Simulation summary

LiGaSSe (I2₁2₁2₁, #24) by GGA-PBEsol → cell volume per atom 21 Å^3/atom
SiO₂ (P2₁/c, #14), -1.5% (100) biaxial strain by r²SCAN → cell volume per atom 14 Å^3/atom; vs expt.: unstrained SiO2 (P3221): volume = 12.56 Å³/atom (diffraction)
Sr₂₄MnNbW₆N₃₂ (P1, #1) by r2SCANh → cell volume per atom 19 Å^3/atom
YNiGe₃ (I4mm, #107) by r²SCAN → cell volume per atom 18 Å^3/atom
FrPt₂Te₃ (R3̄m, #166) by r2SCAN+rVV10 → cell volume per atom 33 Å^3/atom
Ba₂Pd₂In (Fdd2, #43) by r²SCAN → cell volume per atom 29 Å^3/atom
La₅ZnSe₄ (I4/mmm, #139) by r2SCAN+rVV10 → cell volume per atom 28 Å^3/atom
Sr₂Pd₄As₃ (I4̄m2, #119) by r²SCAN → cell volume per atom 21 Å^3/atom
KPdCmO₃ (C2/m, #12) by r²SCAN → cell volume per atom 15 Å^3/atom
y-Y₂Si₂O₇, +0.5% (010) biaxial strain by r²SCAN → cell volume per atom 13 Å^3/atom; vs expt.: unstrained Y2Si2O7 (P21/m): volume = 12.79 Å³/atom (diffraction)
La₃Rh₇Pt₂ (R3̄m, #166) by r²SCAN → cell volume per atom 18 Å^3/atom
GaO (Imm2), +0.5% uniaxial strain along [010] by vdW-DF3-opt1 → cell volume per atom 15 Å^3/atom